Rb2Pt3Te4 (Fddd, No. 70); r2SCAN+rVV10; mass per unit volume: 7.53 g/cm³; energy relative to the most stable decomposition products: 29 meV per atom; cohesive energy of the solid: 4.01 eV atom⁻¹
strontium titanium oxide (Ima2, No. 46); HSE06; computed energy band gap: 3.5 eV; vs measured: SrTiO3 (cubic perovskite, Pm-3m): band gap 3.2 eV
CsCuFeF6 (P4_1, No. 76); r²SCAN; computed min. direct gap: 1.05 eV
GaAl3Sb4 (P3m1, No. 156); PW91; electron effective mass m*: 0.06 m_e
o-trizirconium tetranitride; r²SCAN; mean atomic volume: 12 Å^3/atom; vs measured: Zr3N4 (I-43d): volume 10.94 Å³/atom (diffraction)
Ba(OH)2·H2O (Pm, No. 6); PBEsol; mass per unit volume: 3.86 g/cm³; vs measured: Ba(OH)2(H2O) (phase not stated): density 3.743 g/cm³ (298 K)
β-Sn3N4 (P63/m); HSE06; computed energy band gap: 1.4 eV; vs measured: Sn3N4 (Fd-3m): band gap 1.6 eV (powder, soft X-ray absorption and emission spectroscopy)
Na3Cu3Mn2O10 (Cm); r2SCAN+U; net spin moment: 0.0 Bohr magnetons per atom
chalcopyrite CuBS2; HSE06; computed min. direct gap: 2.76 eV; vs measured: optical gap 3.61 eV (at an unstated temperature, by diffuse reflectance, on a powder)
perovskite rubidium trifluoromanganate, transition: Néel; r2SCAN+U fit to orders, mean field; MFA antiferromagnetic transition temperature T_N by energy-mapping analysis: 106 K
Ni3Cr2O8 (R-3m); r2SCAN+U (remark: the magnetic order is undecided); highest magnetic moment on any atom: 1.66 μ_B; energy advantage of parallel spin alignment over the best alternative arrangement: -7 meV per magnetic atom
ZrTiN2 (R3m, No. 160); PBEsol; 300 K lattice-scattering resistivity in the basal plane: 25.28 μΩ-cm; phonon resistivity ρph parallel to c at T = 300 K: 29.78 μΩ-cm; EPC constant λ: 0.488; electronic MFP λe (T = 300 K): 5.279 nm
Cr2SeSBr2 (Pmm2, No. 25); r2SCAN+rVV10; electron effective mass m*: 0.59 m_e
KTiO(BO3) (P3, No. 143); PBE; mass per unit volume: 2.79 g/cm³; energy relative to the most stable decomposition products: 42 meV per atom; cohesive energy of the solid: 6.16 eV atom⁻¹
h-tungstic oxide (P6/mmm, No. 191), [11-20] axis strained uniaxially by +0.5%; PBE (remark: doubtful); hole effective mass (harmonic mean over directions): 1.922 m_e
disodium tetrafluoroberyllate (R-3, No. 148), temperature: 300; Boltzmann equation in PET-MAD, on a structure that the potential relaxed and DFT didn't; mode-averaged relative phonon linewidth ⟨Γ/ω⟩ (MLFF + BTE, 300 K): 9.4 %